With vdW-DF-cx, we obtain for CaAgSb in F-43m (remark: without LO-TO splitting) a highest-frequency Γ mode without LO–TO splitting of 186 cm-1.
Calculations on Rb2LaBiTe4 in P2/m with r²SCAN+D4 (remark: without LO-TO splitting) yield a highest-frequency Γ mode without LO–TO splitting of 141 cm-1.
Calculations on Co3Al2 in R-3m with PBEsol (remark: without LO-TO splitting) yield a highest-frequency Γ mode without LO–TO splitting of 400 cm-1.
With N12, we obtain for La2AsTe in P4/mmm (keeping the La2AsSe lattice) (remark: without LO-TO splitting) a highest-frequency Γ mode without LO–TO splitting of 199 cm-1.
With r²SCAN+U, we obtain for Sr2MnZrO6 in Fm-3m (remark: has imaginary modes; without LO-TO splitting) a highest-frequency Γ mode without LO–TO splitting of 829 cm-1.
Calculations on Sc2InS in R3m with MACE-MPA-0 (machine-learned potential) (remark: without LO-TO splitting) yield a highest-frequency Γ mode without LO–TO splitting of 314 cm-1.
Calculations on lithium fluoride (LiF) in I4/mmm with vdW-DF2 (remark: without LO-TO splitting) yield a highest-frequency Γ mode without LO–TO splitting of 462 cm-1. Experimentally, LiF (Fm-3m) has a highest zone-centre phonon of 305.2 cm⁻¹.
Calculations on L10 AuCu in P4/mmm (+2% uniaxial strain along [100]) with HSE06 (remark: without LO-TO splitting) yield a highest-frequency Γ mode without LO–TO splitting of 183 cm-1.
Calculations on Hf2ZrTi3N6 in C2/m (-1.6% [100] uniaxial strain) with r²SCAN (remark: without LO-TO splitting) yield a highest-frequency Γ mode without LO–TO splitting of 555 cm-1.
With r²SCAN+rVV10, we obtain for C2H7N4NaO2 in Pnma (remark: has imaginary modes; without LO-TO splitting) a highest-frequency Γ mode without LO–TO splitting of 3577 cm-1.
Calculations on KCuC2 in P4/mmm with PBEsol (remark: without LO-TO splitting) yield a highest-frequency Γ mode without LO–TO splitting of 1962 cm-1. As measured, KCuC2 (P42/mmc) has a highest zone-centre phonon of 1959 cm⁻¹ (powder, Raman).
With HSE06, we obtain for Ca4BiTe2Br in I4/mmm (at a pressure of 0.5 GPa) (remark: without LO-TO splitting) a highest-frequency Γ mode without LO–TO splitting of 184 cm-1.
Calculations on Co6Sn5Al in Cmmm with MACE-MPA-0 (machine-learned potential) (remark: without LO-TO splitting) yield a highest-frequency Γ mode without LO–TO splitting of 259 cm-1.
With r²SCAN, we obtain for CaSiSeO6 in P312 (on the lattice of CaGeSeO6) (remark: without LO-TO splitting) a highest-frequency Γ mode without LO–TO splitting of 758 cm-1.
Calculations on Ga4Si in I4/m with MACE-MPA-0 (machine-learned potential) (remark: doubtful: it relaxed to a cell whose proportions differ from the given one's by over 8%; without LO-TO splitting) yield a highest-frequency Γ mode without LO–TO splitting of 158 cm-1.
Calculations on Nb2Ru3Co in R-3m with MACE-MPA-0 (machine-learned potential) (remark: without LO-TO splitting) yield a highest-frequency Γ mode without LO–TO splitting of 273 cm-1.
Calculations on AlSnO3 in P-31m with r²SCAN (remark: without LO-TO splitting) yield a highest-frequency Γ mode without LO–TO splitting of 769 cm-1.
With PBEsol, we obtain for PbGa2Te4 in Cccm (remark: without LO-TO splitting) a highest-frequency Γ mode without LO–TO splitting of 228 cm-1.
With PBEsol, we obtain for Sr2AuO2Cl in R-3m (remark: without LO-TO splitting) a highest-frequency Γ mode without LO–TO splitting of 600 cm-1.
Calculations on MgCd3S2Te2 in Pm (on the lattice of MgZn3S2Te2) with r²SCAN (remark: without LO-TO splitting) yield a highest-frequency Γ mode without LO–TO splitting of 428 cm-1.
Calculations on ordered Sc0.5Ga0.5N in Cm (-2% [010] uniaxial strain) with PET-OMAD-S (machine-learned potential) (remark: without LO-TO splitting) yield a highest-frequency Γ mode without LO–TO splitting of 697 cm-1.
Calculations on alpha-Bi2SeO5 (+1.6% [001] uniaxial strain) with MACE-MPA-0+D3(BJ) (machine-learned potential) (remark: without LO-TO splitting) yield a highest-frequency Γ mode without LO–TO splitting of 772 cm-1.
With PBEsol, we obtain for NbMo2 in Fd-3m (remark: without LO-TO splitting) a highest-frequency Γ mode without LO–TO splitting of 366 cm-1.
Calculations on Hf2GeN4 in I-42d (+2.4% uniaxial strain along [001], other dimensions held) with r²SCAN (remark: without LO-TO splitting) yield a highest-frequency Γ mode without LO–TO splitting of 781 cm-1.